Within HSE06, scheelite-type yttrium orthophosphate is found to have a computed band-gap energy of 7.31 eV. Measurements on YPO4 (I41/amd) find an optical gap of 8.55 eV (powder, 7 K, exciton peak in VUV luminescence excitation spectrum).
ThSe (P63/mmc) was studied in r2SCAN, where its ρ_calc equals 9.68 g cm⁻³, its formation energy ΔEcp relative to the most competing phases equals 45 meV atom⁻¹, its atomization energy per atom equals 5.91 eV per atom and its DOS at EF equals 0.81 per eV per atom. Experiment gives ThSe (NaCl type, Fm-3m) a density of 10.16 g/cm³ (X-ray density, X-ray diffraction).
Within r2SCAN, WReAl₂ (Pmma) is found to have a shear modulus μ of 154.6 GPa and a Young modulus of 375 GPa.
Rb₂PdO₂ (Immm) was studied in PBE, where its heat of formation equals -0.94 eV per atom.
Within r2SCAN+rVV10, ScHO (F-43m) is found to have a net magnetic moment μ of 0.00 Bohr magnetons per atom.
LuMg₂Ir₂Ga₃ (P6̄m2) was studied in PBE, where its computed band-gap energy equals 0.00 eV.
Within r2SCAN, ZrSnN₂ (R3m) is found to have a computed band-gap energy of 1.57 eV.
Within PBEsol, SrMgGe (P-6m2) is found to have a heat of formation of -0.41 eV per atom.
Within r2SCAN+U, RbCo2F6 (F-43m) is found to have a formation energy ΔEcp relative to the most competing phases of 55 meV atom⁻¹.
KTlF₂ (P2₁/m) was studied in r2SCAN+rVV10, where its ρ_calc equals 5.94 g cm⁻³ and its atomization energy per atom equals 3.66 eV per atom.
Within r2SCAN, AgNiSn₂ (P3̄m1) is found to have a density of states within about 0.2 eV of the Fermi energy of 0.392 states/eV per atom, an average Fermi velocity of 8.198 10⁵ m/s, a polycrystalline shear modulus in the Voigt-Reuss-Hill approximation of 37.15 GPa, a VRH-averaged elastic modulus E of 97.80 GPa, an elastic stiffness constant C11 of 134.0 GPa and an elastic stiffness constant C12 of 69.77 GPa.
Within r2SCAN+rVV10, Pb₂Sn₂S₃I₂ (P3̄m1) is found to have a heat of formation of -0.56 eV per atom.